{"formula": "CsSmSiS₄", "sg": "P2₁2₁2₁", "xc": "HSE06", "remark": "4f levels left out", "calculated E_g (direct) [eV]": 3.84}
{"formula": "FrEuO2", "sg": "P63/mmc", "xc": "r2SCAN", "CBM effective mass [m0]": 4.20}
{"formula": "La₄Cu₃Au", "sg": "Pmm2", "xc": "r2SCAN", "resistivity–mean free path product along the worst axis [×10⁻¹⁶ Ω m²]": 24.5, "spin polarization of the current [%]": -8}
{"formula": "nine-layer rhombohedral BaRuO₃", "xc": "B3LYP", "calculated band gap [eV]": 0.76}
{"formula": "Hg2CdTeSe2", "sg": "Cmc21", "case": "(110) surface, ending in HgTeSe over Cd", "xc": "r2SCAN+rVV10", "γ_surf [J/m2]": 0.30}
{"formula": "PbO2", "sg": "C2/m", "case": "+2% uniaxial strain along [010]", "xc": "PBEsol", "remark": "without LO-TO splitting", "highest Γ-point phonon frequency [cm-1]": 606, "expt.": "unstrained PbO2 (P42/mnm): highest zone-centre phonon = 653 cm⁻¹ (Raman)"}
{"formula": "Heusler Fe2TiSn", "sg": "Fm-3m", "xc": "r2SCAN", "most intense Raman peak [cm-1]": 215}
{"formula": "W₇MoSe₁₆", "sg": "P6̄m2", "xc": "r2SCAN", "hole Fröhlich polaron binding energy [meV]": 1, "electron polaron binding energy (Fröhlich model) [meV]": 1}
{"formula": "Y(SeO₃)F", "sg": "P2₁/m", "xc": "r2SCAN", "specific heat capacity at constant volume c_V (T = 298 K) [J/(g K)]": 0.502}
{"formula": "Tl2GaAl2N5", "sg": "I-4m2", "xc": "mBJ", "calculated band gap [eV]": 0.45}
{"formula": "Sr₃Sb₂P", "sg": "P6̄2m", "xc": "r2SCAN", "volume per atom [A^3/atom]": 34.5}
{"formula": "BiInV₂O₈", "sg": "P3̄m1", "xc": "r2SCAN", "incompressibility [GPa]": 105}
{"formula": "La₂Pt₄Sb₃As", "sg": "P4̄m2", "xc": "r2SCAN", "As 4p partial density of states at the Fermi level per eV per As atom": 0.22}
{"formula": "BaTiTeO₆", "sg": "P312", "xc": "r2SCAN", "highest linear electro-optical (Pockels) coefficient [pm/V]": 4.29, "(n³r)_max [pm/V]": 34.1, "maximum electro-optic figure of merit n³r/ε (ε along the field) [pm/V]": 2.37}
{"formula": "BaAu2F12", "sg": "P-4m2", "xc": "r2SCAN+rVV10", "average partial charge on barium by Bader partitioning [e]": 1.78, "average partial charge on gold by Bader partitioning [e]": 2.18, "average partial charge on fluorine by Bader partitioning [e]": -0.51}
{"formula": "BaMnGaF₇", "sg": "C2/c", "xc": "r2SCAN+U", "electron DOS effective mass [m0]": 0.40, "N_C (300 K) [cm^-3]": 6.4e+18, "ΔE to next CB (same spin) [eV]": 0.55, "separation between E_c↑ and E_c↓ [eV]": 0.03, "m_dh* [m0]": 15, "hole effective density of states (Nv) at 300 K [cm^-3]": 1.4e+21}